Calculated properties

Formula	Space group	System	Method	Remark	Result	measured
Sr2InAl	#38	-	r²SCAN	-	CIE L* 76; a* (CIELAB colour) 0.00; b* value -1; C* 1	-
In4P2AsSb	P3m1	-	r²SCAN	-	lattice constant a 4.313 Å; c-axis length 14.24 Å; crystallographic density D_x 5.199 g/cm³; ⟨d_NN⟩ 2.610 Å	-
Rb2TlTaO4	#82	-	r²SCAN	-	electric field gradient V_zz at O -1.04 ×10²¹ V/m²; oxygen electric field gradient (EFG) asymmetry parameter 0.40; magnitude of the O quadrupole coupling constant 0.647 MHz; frequency of the uppermost O NQR line 0.188 MHz	-
In3AlF6	Immm	-	r²SCAN	-	mean Bader charge on indium atoms 0.92 e; mean Bader charge on aluminum atoms 2.63 e; mean Bader charge on fluorine atoms -0.90 e	-
Au3Hf on amorphous HfO2	-	-	r²SCAN	a learned potential made the glass	workfunction of the detached gate metal 4.04 eV; rigid work of separation 2.44 J m⁻²	-
SrMg4In	#51	-	r²SCAN	-	CIE L* 89; a* (CIELAB colour) 0.00; b* value -3; C* 3	-
Pb3Ga3SbSi2O14	#150	-	r²SCAN	-	mean Bader charge on lead atoms 1.50 e; mean Bader charge on gallium atoms 1.98 e; mean Bader charge on antimony atoms 3.09 e; mean Bader charge on silicon atoms 3.30 e; mean Bader charge on oxygen atoms -1.44 e	-
Mg2In3Ga4	#2	-	r²SCAN	-	interband part of Im ε(ω) at a photon energy of 0.5 eV 172; interband part of Im ε(ω) at a photon energy of 0.75 eV 111; interband part of Im ε(ω) at a photon energy of 1 eV 75; interband part of Im ε(ω) at a photon energy of 1.25 eV 62; interband part of Im ε(ω) at a photon energy of 1.5 eV 51; interband part of Im ε(ω) at a photon energy of 2 eV 30	-
Ti4Ta4SiGe3	Amm2	-2.4% biaxial strain in the (100) plane	HSE03	-	calculated VBM–CBM gap 0.00 eV	-
Li3N	#191	-	RPBE	-	calculated VBM–CBM gap 0.96 eV	band gap = 2.2 eV (300 K)
CuRh2Al	#225	-	PET-OMat-S (machine-learned potential)	-	lowest ω_opt(Γ) (< 0 if imaginary) 168.4 cm⁻¹	-
delafossite-type CuTaN2	-	-	HSE06 + SOC	-	Seebeck coefficient at zero doping and T = 900 K -120 μV/K	-
ZrAgIn	P-6m2	-	r²SCAN	-	spectral width of the indefinite-permittivity range 0.00 eV; average imaginary part of the interband relative permittivity (800–2500 nm) 37	-
InGa2N3	#9	-	r²SCANh	-	calculated E_g^dir 1.97 eV; calculated fundamental gap including spin–orbit effects 1.96 eV; crystallographic density D_x 6.55 g/cm³; energy above the convex hull of competing phases 26 meV/atom	-
LuAuSSe	R-3m	on the lattice of LuAgSSe	GGA-PBEsol	doubtful	average high-frequency dielectric constant 11.98; static refractive index n(0) averaged over directions 3.462	-
Li3Ba2NbN4	#15	(1 0 -1)-oriented surface, terminated by Ba over N	r²SCAN	-	mean of the two principal surface stresses (tension positive) 2.0 N/m	-
CaIn2F8	#12	-	r²SCAN	-	electric field gradient V_zz at Ca 4.90 ×10²¹ V/m²; calcium electric field gradient (EFG) asymmetry parameter 0.64; magnitude of the Ca quadrupole coupling constant 4.84 MHz; frequency of the uppermost Ca NQR line 0.993 MHz; electric field gradient V_zz at In -9.02 ×10²¹ V/m²; indium electric field gradient (EFG) asymmetry parameter 0.17	-
I-42d ZnSnSb2(100) on I-42d AgInTe2(001), fit 2	-	-	r²SCAN+rVV10	not checked against measurements	valence-band edge of ZnSnSb2 above that of AgInTe2 0.16 eV; conduction-band edge of ZnSnSb2 above that of AgInTe2 -0.17 eV	-
MnFe4Al3	P4/mmm	-	r²SCAN	-	crystallographic density D_x 5.82 g/cm³	-
corundum-type Ga2O3	-	H_O, substituted fraction x = 1/24	MACE-MPA-0 (machine-learned potential)	-	substitution energy E_sub 3.83 eV	-
CuB2O4	#122	neutral Va_O	r²SCAN+U	-	change in net magnetic moment per vacancy -1.01 Bohr magnetons	-
Sn2O3	#148	-	r²SCAN+rVV10	-	energy above the ground-state hull 85 meV/atom; cohesive energy per atom 4.77 eV per atom; crystallographic density D_x 5.64 g/cm³; spin-orbit-corrected formation energy per atom -1.664 eV per atom	-
ScCd2Sn	#123	(1 1 0)-oriented surface	r²SCAN+rVV10	-	surface formation energy 1.10 J m⁻²	-
β-quartz SiO2	-	-	r²SCAN shifted to the HSE06 gap	-	static refractive index n(0) 1.49; ion-clamped dielectric constant 2.21; real part of the complex refractive index at 589 nm 1.50; long-wavelength Δn 0.000; birefringence value (Δn) at λ = 589 nm 0.000; V_d 91	refractive index = 1.535 (high-temperature quartz, at 589 nm, mean index), size of the birefringence = 0.007 (high quartz, at 589 nm); SiO2 (amorphous): electronic permittivity = 2.098 (extrapolated from visible refractive index, refractive index dispersion)
Ag5In2Sn	#139	-	r²SCAN	-	ħω_p (intraband, unscreened) 7.05 eV; smallest principal Drude plasma energy ħω_p 6.51 eV; position of the lowest plasmon resonance 9.74 eV; LSPR quality factor −ε′/ε″ (λ = 633 nm) 1.1; opaque-surface solar absorptance α_sol 20 %; VLT (10 nm film) 21 %	-
Ca2Ag4InGa3	P-4m2	-	r²SCAN	-	Ca 3d PDOS at E_F (states/eV/Ca atom) 0.46; Ag 4d PDOS at E_F (states/eV/Ag atom) 0.074; In 5s PDOS at E_F (states/eV/In atom) 0.065; In 5p PDOS at E_F (states/eV/In atom) 0.44; Ga 4s PDOS at E_F (states/eV/Ga atom) 0.054; Ga 4p PDOS at E_F (states/eV/Ga atom) 0.71	-
KH3Se2O8	P21/c	-	r²SCAN	-	m_e* at 6° from [101] 0.71 m_0; m_e* along b 0.75 m_0; m_e* at 12° from [10−1] 0.78 m_0	-
NbAs2	#12	+1.5% biaxial strain parallel to (100)	r²SCAN	-	lattice constant a 9.366 Å; cell parameter along the b axis 3.470 Å; c-axis length 7.957 Å; crystallographic density D_x 7.217 g/cm³; ⟨d_NN⟩ 2.617 Å; minimum first-shell distance around As 2.448 Å	NbAs2 (C2/m): a = 9.356, b = 3.382, c = 7.797 Å (powder XRD, on the paper's own axes); unstrained NbAs2 (monoclinic, C2/m): density = 7.41 g/cm³
Sr3In2As4	#15	-	r²SCAN+rVV10	-	mean Bader charge on strontium atoms 1.45 e; mean Bader charge on indium atoms 0.70 e; mean Bader charge on arsenic atoms -1.43 e	-
Ti3NbC2N2	#160	(11-20)-oriented surface, film thickness 4.6 Å	r²SCAN+rVV10	-	WF 3.67 eV	-
TiPtAl5	#123	-	GGA-PBEsol	-	volume per atom 16.2 Å3/atom	-
pyrochlore Lu2V2O7	#227	pressure: 9 GPa	revTPSS	-	magnetic moment 0.18 μ_B/atom	Lu2V2O7 (Fd-3m): net moment = 0.176 μB/atom (at 5 K, by magnetisation measurements, on a polycrystal)